Simulation summary

crystal; space group; system; theory; remark; V/N [Å3/atom]; lab value
antifluorite Rb2O; Fm-3m, no. 225; external pressure of 2 GPa; r2SCAN; -; 24.1; Rb2O (Fm-3m) at ambient pressure: volume = 25.52 Å³/atom (diffraction)
MnPt5 intermetallic; Cmmm, no. 65; biaxial ε∥ = +1%, (010) plane; PET-OMat-S (machine-learned potential); -; 15.4; -
Bi2STeCl2; Cm, no. 8; -; rev-vdW-DF2; -; 30.5; -
lithium europium copper fluoride (LiEuCu2F8); I422, no. 97; -; r²SCAN+U; -; 11.9; -
NiO; R-3m; -2% uniaxial strain along [1-100]; HSE06; -; 9.0; unstrained NiO (Fm-3m): volume = 9.11 Å³/atom (diffraction)
iron bismuth oxide (FeBiO4); I41/a, no. 88; external pressure of 3 GPa; PBEsol; -; 12.0; -
K2MgGeTe4; I-42m, no. 121; -; HSE06; -; 33.9; -
zinc-blende BeSe; F-43m; at 5 GPa; r2SCAN; -; 16.3; -
KAlS2; P-4m2; -; LDA; -; 25.0; -
ZrSe2Br2; P-1, no. 2; -; r²SCAN+rVV10; -; 27.9; -
Y2MnCo2 intermetallic; Immm, no. 71; -; HISS; doubtful: it relaxed to a cell whose proportions differ from the given one's by over 8%; 22.1; -
ordered GaSb0.125As0.875; P-42m, no. 111; -; r2SCAN; -; 23.5; -
MgGePN; I212121; -; PET-OMAD-S (machine-learned potential); -; 16.1; -
LiMg2Pt5 intermetallic; I4/mmm, no. 139; -; r2SCAN; -; 14.9; -
calcium ruthenium nickel oxide (CaRuNiO6); P312, no. 149; -; r2SCAN; -; 11.9; -
Ge4S7O; P1; -; PBEsol; -; 22.4; -
MnCo2Zn4 intermetallic; R-3m, no. 166; -; r2SCAN; doubtful: the cells may differ in a second way, such as a distortion that only some of them made, so their differences needn't come from the stated change; 12.9; -
Cd3Zn3S4Te2; P3m1; -; Stillinger-Weber (force field); -; 25.1; -
spinel CdCr2Se4; -; -; r2SCAN; -; 22.6; volume = 22.12 Å³/atom (diffraction)
TiW2Sn intermetallic; P4/nmm, no. 129; -; r2SCAN; -; 18.8; -
vanadium gallium carbide (V2GaC); P63/mmc, no. 194; biaxial ε∥ = +1%, (0001) plane; PBEsol; -; 11.7; -
Sm2Rh6BC; Fm-3m, no. 225; -; r2SCAN; doubtful: the cell isn't fully relaxed; 14.9; -
yttrium cobalt selenide (Y7Co2Se2); Imm2, no. 44; -; r2SCAN; -; 24.9; -
ordered Ge0.125Si0.875; R3m, no. 160; -; PBEsol; -; 20.3; -
scandium iron selenide (Sc3FeSe6); R-3, no. 148; -; PBEsol; -; 22.4; -
bismuth gallium chromium oxide (BiGaCrO5); C2/c, no. 15; -; r²SCAN+U; -; 12.1; -
K3Na3Sb2AsH3; R3, no. 146; -; PBEsol; -; 26.7; -
mercury zinc selenide (HgZn2Se3); Cc, no. 9; -; BEEF-vdW; -; 26.4; -
CaPb(BO3)2; R-3; -; r2SCAN; -; 11.7; -
Sc4Mg3Au; P4/mmm; -; r2SCAN; -; 22.1; -
indium gallium phosphide (InGa6P7); Imm2, no. 44; -; r2SCAN; -; 21.0; -
calcium silver silicide (CaAg2Si2); I4/mmm, no. 139; biaxial ε∥ = -1.2%, (100) plane; r²SCAN+rVV10; -; 18.5; -